compound & symmetry & case & method & result & measured \\
\hline
common salt (NaCl) & - & +1.6% strain along [110], no Poisson relaxation & GW (G0W0@PBE) & calculated Eg^dir 7.974 eV & unstrained NaCl (Fm-3m): band gap = 8.9 eV \\
Rb₂Mn₂(TeO₃)₃ & R3m & - & r2SCAN+U & crystallographic density Dx 4.78 g cm⁻³ & - \\
Tl3VO4 & P-3 & - & r2SCAN+rVV10 & me* 1.43 m₀ & - \\
gamma-SnF2 & P41212 & - & r2SCAN & highest Γ-point phonon frequency without LO–TO splitting 451 1/cm; position of the strongest Raman peak between 120 and 400 cm⁻¹ 372 1/cm; Raman efficiency of the most intense line between 120 and 400 cm⁻¹ 93.0 10⁻⁹ per cm and steradian; total Raman scattering efficiency in the 120–400 cm⁻¹ range (excluding LO modes) 138.1 10⁻⁹ per cm and steradian; integrated intensity of the strongest Raman peak between 120 and 400 cm⁻¹ relative to the whole spectrum 28 % & - \\
B₃P₂N & Imm2 & - & PBEsol & calculated bandgap 0.56 eV & - \\
Ca4PBr5 & C2/m & - & r2SCAN+rVV10 & cell volume per atom 29.9 Å^3/atom & - \\
TiMoN & P3m1 & - & PET-OMat-S (machine-learned potential) & lowest ω_opt(Γ) (< 0 if imaginary) 169.6 1/cm & - \\
Pd4Pt5In2Sn & P4/mmm & - & r2SCAN, from the optical spectrum & intraband plasma energy ħω_p 3.64 eV & - \\
RbOs2P2 & I4/mmm & - & r2SCAN+rVV10 & calculated bandgap 0.00 eV & - \\
AcOCl & P4/nmm & - & r2SCAN, of the electrons alone, at long wavelengths & birefringence δ 0.033; refraction index 1.950 & - \\
LiAcZrO₄ & P4/nmm & - & r2SCAN, harmonic & min ω_opt(Γ) (r2SCAN, < 0 if imaginary) 54 1/cm; ω_max(Γ) (r2SCAN, no LO-TO splitting) 734 1/cm; min. cell-doubling phonon freq. (r2SCAN, imaginary as negative) 30 1/cm; max. imag. phonon freq. (r2SCAN, listed as negative, 0 if none) 0 1/cm; highest phonon frequency calculated with r2SCAN 813 1/cm; average phonon frequency (r2SCAN) 314 1/cm & - \\
beta-plumbic oxide & - & 3 GPa & WC & cell volume per atom 14.4 Å^3/atom & PbO2 (P42/mnm) at ambient pressure: volume = 13.88 Å³/atom (diffraction) \\